Researchers measured GeBr4 (Pa-3, 40 atoms per cell, 213 K, diffraction) and found that its unit cell volume is 1395 Å³.
When KYbS2 (R-3m, hexagonal axes, Z = 3, 301 K, diffraction) is measured, the unit cell volume is 296.4 Å³.
Researchers measured SrMnO3 (6H hexagonal perovskite, P63/mmc, Z = 6, ceramic, 300 K, powder XRD) and found that its unit cell volume is 345.3 Å³.
Researchers measured BPb2O3F (P63/m, Z = 6, 296 K, diffraction) and found that its unit cell volume is 661.7 Å³.
Researchers measured Cu2ZnSnSe4 (stannite, I-42m, Z = 2, XRD) and found that its unit cell volume is 366.8 Å³.
When HgBa2Ca3Cu4O10 (Hg-1234, P4/mmm, 20 atoms per cell) is measured, the unit cell volume is 281.2 Å³.
When Ni3N (hexagonal, P6322, 8 atoms per cell, recovered from 20 GPa and 2000 K, electron diffraction) is measured, the unit cell volume is 79.48 Å³.
When IrSbTe (pyrite type, P213, Z = 4, 298 K, ordered) is measured, the unit cell volume is 261.8 Å³.
Researchers measured Ag (fcc, Fm-3m, 4 atoms per cell) and found that its unit cell volume is 66.97 Å³.
Researchers measured CsH5C6O6Cl2 (P21/c, 80 atoms per cell, 293 K, diffraction) and found that its unit cell volume is 1049 Å³.
When UO2 (fluorite, Fm-3m, Z = 4, very pure sample) is measured, the unit cell volume is 162.5 Å³.
Researchers measured Mg3Ce (BiF3 type, Fm-3m, Z = 4, X-ray diffraction) and found that its unit cell volume is 409.8 Å³.
When ZrSiO4 (zircon, I41/amd, Z = 4, single crystal, 296 K, single-crystal X-ray diffraction) is measured, the unit cell volume is 261.1 Å³.
Researchers measured Ga3Fe (P42/mnm, Z = 4, diffraction) and found that its unit cell volume is 257.9 Å³.
When Tl3AsS3 (ellisite, R3m, hexagonal axes, Z = 3, synthetic) is measured, the unit cell volume is 554.4 Å³.
When Be (bcc, Im-3m, 2 atoms per cell) is measured, the unit cell volume is 16.58 Å³.
When TiReSi (P-62m, 9 atoms per cell) is measured, the unit cell volume is 128.6 Å³.
When Pr3Rh4Sn13 (Pm-3n, Z = 2) is measured, the unit cell volume is 912.1 Å³.
When Cu2MnSiS4 (Pmn21, Z = 2, 2 K, neutron powder diffraction) is measured, the unit cell volume is 298.9 Å³.
Researchers measured BiCuSeO (ZrCuSiAs-type tetragonal, P4/nmm, Z = 2, powder, XRD refinement) and found that its unit cell volume is 137.1 Å³.
When C8H9BrN2O4 (P-1, 48 atoms per cell, 100 K, diffraction) is measured, the unit cell volume is 502.5 Å³.
Researchers measured CuY3GeSe7 (hexagonal, P63, 24 atoms per cell) and found that its unit cell volume is 549.7 Å³.
Researchers measured CuNMn3 (cubic antiperovskite, Pm-3m, Z = 1) and found that its unit cell volume is 59.64 Å³.
When YInAu2 (Fm-3m, Z = 4, diffraction) is measured, the unit cell volume is 329.2 Å³.